[r2SCAN+U] Ra2GdCu2CoO7 (space group Pmmm, #47): atomic volume = 14.1 Å3/atom
[HSE06] Zr2FeAl3 (space group R-3m, #166) (remark: doubtful): atomic volume = 17.3 Å3/atom
[r²SCAN] CoRh14Pt (space group Amm2, #38): atomic volume = 13.7 Å3/atom
[r2SCAN+rVV10] C4H5N3I2 (space group P-1, #2): atomic volume = 13.8 Å3/atom [experiment: volume 14.32 Å³/atom (150 K, diffraction)]
[r²SCAN] CaGe2Te3 (space group Immm, #71): atomic volume = 28.9 Å3/atom
[r²SCAN] TlSbS2 (space group P-1): atomic volume = 28.8 Å3/atom
[PBEsol] MgSc5Pt4 (space group P4/mmm, #123): atomic volume = 18.2 Å3/atom
[r²SCAN] LaFe3 (space group R-3m, #166): atomic volume = 16.9 Å3/atom